- cesium orthomolybdate (Cs2MoO4) (Fd-3m): DFT (r2SCAN) V/N 22.5 Å^3/atom; vs experiment: Cs2MoO4 (Pnma): volume = 23.15 Å³/atom (diffraction)
- IrNi3Si4 (Cc), -0.8% uniaxial strain along [001]: PET-OMat-S (machine-learned potential) V/N 12.8 Å^3/atom
- NaEuSnF6 (P3): r2SCAN+rVV10 V/N 13.3 Å^3/atom
- W7Ti (P-4m2): DFT-PBEsol V/N 15.9 Å^3/atom